| crystal | symmetry | system | experimental value | functional | volume [A^3/atom] |
|---|---|---|---|---|---|
| ZrMo2O8 | C2/c | -2% uniaxial strain along [100] | unstrained ZrMo2O8 (C2/c): volume = 13.00 Å³/atom (diffraction) | PET-MAD-S 1.6 (machine-learned potential) | 13.1 |
| Li4PrEr3Te8 | R-3m | - | - | r2SCAN+rVV10 | 28.5 |
| LaZrAs2 | R-3m | - | - | rev-vdW-DF2 | 24.4 |
| chalcopyrite MgGeP2 | - | - | - | HSE | 22.0 |
| BaScSe2F | P4/mmm | - | - | r²SCAN | 23.9 |
| TlBiCoF6 | P3 | - | - | r2SCAN+U | 16.8 |
| Rb2WI6 | I4/m | - | - | r2SCAN+U+rVV10 | 40.2 |
| K2Sn2O3 | I213 | - | K2Sn2O3 (R-3m): volume = 21.28 Å³/atom (diffraction) | r2SCAN+rVV10 | 20.2 |
| ErRhB4 | Pbam | - | - | r²SCAN | 10.0 |
| NbPdS3 | Immm | - | - | r2SCAN+rVV10 | 20.6 |
| PtIrBr7 | P-1 | - | - | r2SCAN+rVV10 | 26.6 |
| ZnHgSSe | P3m1 | - | - | vdW-DF-C09 | 23.8 |
| Zr4FeNi | I422 | - | - | GGA-PBEsol | 17.8 |
| WTe16Se7O56 | Cm | - | - | HSE06+D3 | 15.1 |
| Ba2Zn2SiSn | P-6m2 | - | - | r²SCAN | 29.4 |
| SrAu2 | Imma | - | volume = 24.15 Å³/atom (diffraction) | r²SCAN | 24.7 |